Computed values

1T-lithium vanadium disulfide by r2SCAN => mean atomic volume 15.8 Å3/atom [lab value: volume 15.19 Å³/atom (diffraction)]
rhombohedral Sc₈CTe₄S₃ [R3̄m] by r2SCAN => mean atomic volume 20.6 Å3/atom
Sr8RuIr3 [Pm-3m], +2% uniaxial strain along [111] by PBEsol => mean atomic volume 30.3 Å3/atom
monoclinic Mg₂Cd₂Hg₂S₄TeSe [Cm], superlattice with 1/1 periodicity by PET-OMat-S (machine-learned potential) => mean atomic volume 27.6 Å3/atom
orthorhombic bismuth niobate [Cmc2₁], ε_[100] = -1%, uniaxial by r2SCAN => mean atomic volume 13.9 Å3/atom [lab value: unstrained BiNbO4 (P-1): volume 13.55 Å³/atom (diffraction)]
MnFe2SiGe [Pm] by PBEsol => mean atomic volume 12.3 Å3/atom
B20 chromium monosilicide by r2SCAN => mean atomic volume 12.3 Å3/atom [lab value: volume 12.33 Å³/atom (diffraction)]
tetragonal Ti₂Ir₂NiCuAl₂ [P4̄m2] by HSE06 => mean atomic volume 13.7 Å3/atom
monoclinic BaSrHf₂O₆ [Pm] by HSE06 => mean atomic volume 21.2 Å3/atom
triclinic W₂TlInO₂Br₈ [P1̄] by rev-vdW-DF2 (remark: doubtful: it relaxed to a cell whose proportions differ from the given one's by over 8%) => mean atomic volume 26.0 Å3/atom
tetragonal Hf₂VPt [P4/mmm] by r2SCAN+SOC => mean atomic volume 17.6 Å3/atom
trigonal NaLiZnS₂ [P3m1] by r2SCAN+rVV10 => mean atomic volume 17.9 Å3/atom
monoclinic YHfRh [C2/m] by r2SCAN => mean atomic volume 22.4 Å3/atom
tetragonal TaNb₂Si₂ [P4/mbm] by PET-OMAD-S (machine-learned potential) => mean atomic volume 15.5 Å3/atom
orthorhombic Ga₄Al₃P₂As₅ [Imm2], at 2 gigapascals by HSE06 => mean atomic volume 21.6 Å3/atom
Nb3Mn5Co3Ga [P3m1] by HSEsol => mean atomic volume 11.9 Å3/atom